{"formula": "Zn2SSe", "sg": "P3m1", "case": "Al substituting for Zn (site 3 of 6), 16.7% Al", "xc": "r²SCAN", "computed maximum bandgap in the neighbourhood of the Fermi energy [eV]": 1.588, "computed energy gap between occupied and unoccupied states [eV]": 0.000}
{"formula": "W2S3Se", "sg": "P3m1, #156", "case": "Se_W^{×} center (next to 6 S), supercell of 24 atoms", "xc": "PBE+D3(BJ)", "computed maximum bandgap in the neighbourhood of the Fermi energy [eV]": 0.416}
{"formula": "InGaN2", "sg": "P3m1", "case": "C substituting for N (next to 4 Ga), under +2.4% of biaxial strain in the (0001) plane (on the ordered crystal's own axes), 6.25% C", "xc": "HSEsol", "remark": "doubtful: differences from other cells or methods may come from unequal k-meshes, smearings or other settings", "computed maximum bandgap in the neighbourhood of the Fermi energy [eV]": 1.116, "measured": "In0.5Ga0.5N (alloy, wurtzite, P63mc): band gap = 1.75 eV (film, 295 K, optical absorption)"}
{"formula": "Li4PbSe2I2", "sg": "P4/mmm", "xc": "GGA-PBEsol", "computed maximum bandgap in the neighbourhood of the Fermi energy [eV]": 0.774, "computed energy gap between occupied and unoccupied states [eV]": 0.774}
{"formula": "PbFCl", "sg": "Pmmn, #59", "case": "biaxially strained by -2% in the (100) plane", "xc": "HSEsol", "computed maximum bandgap in the neighbourhood of the Fermi energy [eV]": 4.421, "computed energy gap between occupied and unoccupied states [eV]": 4.421, "measured": "unstrained PbFCl (P4/nmm): optical gap = 4.59 eV (single crystal, transmission edge)"}
{"formula": "beta-silicon nitride", "sg": "P63/m, #176", "case": "O_i^{×} center, supercell of 28 atoms", "xc": "PBE+D3", "computed maximum bandgap in the neighbourhood of the Fermi energy [eV]": 3.711, "computed energy gap between occupied and unoccupied states [eV]": 3.711, "measured": "undoped Si3N4 (amorphous): band gap = 5.0 eV (approximate value)"}
{"formula": "zirconia", "sg": "Ccce, #68", "case": "v_Zr^{×} center, +2% biaxial strain in the (110) plane, 24-atom supercell", "xc": "LDA", "computed maximum bandgap in the neighbourhood of the Fermi energy [eV]": 3.050, "computed energy gap between occupied and unoccupied states [eV]": 0.140, "measured": "undoped ZrO2 (monoclinic, P21/c): band gap = 5.83 eV (direct)"}
{"formula": "wurtzite AlN", "sg": "P63mc", "xc": "revPBE+D3(BJ)", "computed maximum bandgap in the neighbourhood of the Fermi energy [eV]": 4.379, "computed energy gap between occupied and unoccupied states [eV]": 4.379, "measured": "band gap = 5.9 eV (wurtzite, 300 K)"}